r²SCAN gives cotunnite strontium difluoride a G of 29.5 GPa, a tensile modulus of 78.2 GPa, a Poisson's ratio σ of 0.32, a calculated density of 4.74 g/cm³, a bulk modulus of elasticity of 73.3 GPa and an elastic anisotropy (universal index) of 0.95. Experimentally, it has a bulk modulus of 74 GPa (powder, diamond-anvil X-ray diffraction). Experimentally, SrF2 (Fm-3m) has a shear modulus of 35 GPa and a density of 4.21 g/cm³. Experimentally, SrF2 (cubic, Fm-3m) has a Young's modulus of 90 GPa (polycrystal, 293 K) and a Poisson's ratio of 0.29 (293 K, polycrystal average from single-crystal data).
r²SCAN predicts that NbAg<sub>2</sub>Zn<sub>3</sub> (P4/mmm) has a G of 42.5 GPa, a tensile modulus of 114 GPa, a Poisson's ratio σ of 0.34, a calculated density of 8.91 g/cm³, a bulk modulus of elasticity of 119 GPa and an elastic anisotropy (universal index) of 2.1.
r²SCAN predicts that Cs<sub>2</sub>SrI<sub>4</sub> (I4/mmm) has a G of 5 GPa and a tensile modulus of 12 GPa.
r²SCAN gives Ni<sub>6</sub>AuZn<sub>2</sub> (C2/m) a G of 65.6 GPa, a tensile modulus of 176 GPa, a Poisson's ratio σ of 0.34, a calculated density of 10.6 g/cm³, a bulk modulus of elasticity of 182 GPa and an elastic anisotropy (universal index) of 1.2.
r²SCAN gives Mg<sub>2</sub>ZnN<sub>2</sub> (I4/mmm) a G of 31 GPa and a tensile modulus of 84 GPa.
r²SCAN predicts that MnFe<sub>4</sub>B<sub>2</sub>P (I4/mcm) has a G of 121 GPa, a tensile modulus of 301 GPa, a Poisson's ratio σ of 0.24, a calculated density of 7.05 g/cm³, a bulk modulus of elasticity of 193 GPa and an elastic anisotropy (universal index) of 0.11.
r²SCAN+rVV10 predicts that TaBS (R-3m) has a G of 54.1 GPa, a tensile modulus of 134 GPa, a Poisson's ratio σ of 0.24, a calculated density of 8.85 g/cm³, a bulk modulus of elasticity of 63.9 GPa and an elastic anisotropy (universal index) of 6.3.
r²SCAN gives LaPS (Pnma) a G of 43.5 GPa, a tensile modulus of 109 GPa, a Poisson's ratio σ of 0.25, a calculated density of 4.78 g/cm³, a bulk modulus of elasticity of 73.2 GPa and an elastic anisotropy (universal index) of 0.30.
r²SCAN+rVV10 gives La<sub>5</sub>InTe<sub>8</sub> (I-4) a G of 26.0 GPa, a tensile modulus of 66.6 GPa, a Poisson's ratio σ of 0.28, a calculated density of 6.65 g/cm³, a bulk modulus of elasticity of 50.1 GPa and an elastic anisotropy (universal index) of 0.45.
r²SCAN gives Ta<sub>2</sub>PdAl<sub>3</sub> (P6<sub>3</sub>/mmc) a G of 116 GPa and a tensile modulus of 287 GPa.
r²SCAN predicts that YZrCu2 (P4/mmm) has a G of 36.6 GPa, a tensile modulus of 97.3 GPa, a Poisson's ratio σ of 0.33, a calculated density of 6.71 g/cm³, a bulk modulus of elasticity of 94.4 GPa and an elastic anisotropy (universal index) of 0.27.
r²SCAN gives TaOs<sub>3</sub> (Pm-3m) a G of 180 GPa and a tensile modulus of 462 GPa.
r²SCAN gives Fe<sub>2</sub>MnAl (F-43m) a G of 67.7 GPa, a tensile modulus of 177 GPa, a Poisson's ratio σ of 0.31, a calculated density of 6.39 g/cm³, a bulk modulus of elasticity of 152 GPa and an elastic anisotropy (universal index) of 3.2.
r²SCAN predicts that M-samarium orthotantalate has a G of 72.6 GPa, a tensile modulus of 189 GPa, a Poisson's ratio σ of 0.30, a calculated density of 8.51 g/cm³, a bulk modulus of elasticity of 154 GPa and an elastic anisotropy (universal index) of 0.31. As measured, it has a density of 8.55 g/cm³ (X-ray diffraction).
r²SCAN predicts that Rh2GaAl (Fm-3m) has a G of 98 GPa and a tensile modulus of 256 GPa.
r²SCAN predicts that Ti<sub>6</sub>CON (P4<sub>2</sub>nm) has a G of 106 GPa, a tensile modulus of 271 GPa, a Poisson's ratio σ of 0.28, a calculated density of 4.86 g/cm³, a bulk modulus of elasticity of 202 GPa and an elastic anisotropy (universal index) of 1.9.
r²SCAN gives Zr<sub>5</sub>Te (C2/m) a G of 28.9 GPa, a tensile modulus of 78.9 GPa, a Poisson's ratio σ of 0.36, a calculated density of 7.06 g/cm³, a bulk modulus of elasticity of 95.9 GPa and an elastic anisotropy (universal index) of 5.5.
r²SCAN predicts that NiAs-type aluminum monophosphide has a G of 56 GPa and a tensile modulus of 145 GPa.
r²SCAN+U predicts that BaAg<sub>2</sub>MnV<sub>2</sub>O<sub>8</sub> (P-3) has a G of 30.1 GPa, a tensile modulus of 81.2 GPa, a Poisson's ratio σ of 0.35, a calculated density of 5.43 g/cm³, a bulk modulus of elasticity of 86.0 GPa and an elastic anisotropy (universal index) of 0.32.
r²SCAN gives YRh2Ge2 (I4/mmm) a G of 71.6 GPa, a tensile modulus of 184 GPa, a Poisson's ratio σ of 0.29, a calculated density of 8.40 g/cm³, a bulk modulus of elasticity of 145 GPa and an elastic anisotropy (universal index) of 0.17.
r²SCAN gives HfTi2AgN (P4/mmm, no. 123) a G of 80.5 GPa, a tensile modulus of 209 GPa, a Poisson's ratio σ of 0.30, a calculated density of 8.69 g/cm³, a bulk modulus of elasticity of 171 GPa and an elastic anisotropy (universal index) of 0.40.
r²SCAN gives Sc<sub>4</sub>AgInGa<sub>2</sub> (R-3m) a G of 32.5 GPa, a tensile modulus of 86.2 GPa, a Poisson's ratio σ of 0.33, a calculated density of 5.63 g/cm³, a bulk modulus of elasticity of 82.1 GPa and an elastic anisotropy (universal index) of 4.2.
r²SCAN gives LaMg6Zn2 (P4/mmm) a G of 24.5 GPa, a tensile modulus of 62.4 GPa, a Poisson's ratio σ of 0.27, a calculated density of 3.38 g/cm³, a bulk modulus of elasticity of 45.9 GPa and an elastic anisotropy (universal index) of 3.0.
r²SCAN+U gives LiGaCr<sub>4</sub>O<sub>8</sub> (F-43m) a G of 82 GPa and a tensile modulus of 212 GPa.
r²SCAN+rVV10 gives LaThN<sub>2</sub>I (P2<sub>1</sub>/m) a G of 16.4 GPa, a tensile modulus of 44.6 GPa, a Poisson's ratio σ of 0.36, a calculated density of 6.83 g/cm³, a bulk modulus of elasticity of 48.7 GPa and an elastic anisotropy (universal index) of 46.
r²SCAN predicts that LaNi<sub>2</sub>Rh<sub>3</sub> (P6/mmm) has a G of 73 GPa and a tensile modulus of 192 GPa.
r²SCAN predicts that Y<sub>4</sub>In<sub>3</sub>Ga (Pmm2) has a G of 37.0 GPa, a tensile modulus of 93.0 GPa, a Poisson's ratio σ of 0.26, a calculated density of 5.87 g/cm³, a bulk modulus of elasticity of 63.5 GPa and an elastic anisotropy (universal index) of 0.80.
r²SCAN gives PuCu<sub>2</sub> (Imma) a G of 29.3 GPa, a tensile modulus of 78.7 GPa, a Poisson's ratio σ of 0.34, a calculated density of 11.6 g/cm³, a bulk modulus of elasticity of 80.7 GPa and an elastic anisotropy (universal index) of 0.32.
r²SCAN predicts that Ca3PbF2 (Cmcm) has a G of 27.3 GPa, a tensile modulus of 67.8 GPa, a Poisson's ratio σ of 0.24, a calculated density of 4.37 g/cm³, a bulk modulus of elasticity of 43.0 GPa and an elastic anisotropy (universal index) of 0.25.
r²SCAN gives MnAlGe (manganese aluminum germanide) (Pnma) a G of 70.6 GPa, a tensile modulus of 159 GPa, a Poisson's ratio σ of 0.13, a calculated density of 5.91 g/cm³, a bulk modulus of elasticity of 70.7 GPa and an elastic anisotropy (universal index) of 0.35. As measured, MnAlGe (tetragonal, P4/nmm) has a density of 5.65 g/cm³.
r²SCAN predicts that Sr<sub>3</sub>Gd<sub>4</sub>O<sub>9</sub> (R3) has a G of 45.2 GPa, a tensile modulus of 120 GPa, a Poisson's ratio σ of 0.32, a calculated density of 6.43 g/cm³, a bulk modulus of elasticity of 113 GPa and an elastic anisotropy (universal index) of 0.48.
r²SCAN predicts that UCoGa (P-62m) has a G of 52 GPa.